[HSE06] Zr2NbO2N3 (space group Cmcm): calculated band gap = 2.44 eV
[PBEsol] xenotime yttrium orthophosphate (space group I41/amd, tetragonal): crystallographic density D_x = 4.292 g/cm³, average nearest-neighbor distance = 1.673 Å, a = 6.883 Å, c-axis lattice parameter = 6.006 Å, average P-site bond length (4 nearest neighbors) = 1.549 Å [measured: density = 4.307 g/cm³ (xenotime, 298 K), a = 6.88, c = 6.019 Å (xenotime (zircon-type) tetragonal, 300 K, powder XRD)]
[r2SCAN] triclinic Li5Ca9(BO3)7F2 (space group P1, triclinic): crystallographic density D_x = 2.76 g/cm³, energy relative to competing phases = 5 meV per atom, cohesive energy E_c = 6.02 eV per atom
[LDA] Sb4SeSTe4 (space group Pm), sheet, 1 layer: energy of cleavage = 0.27 J/m²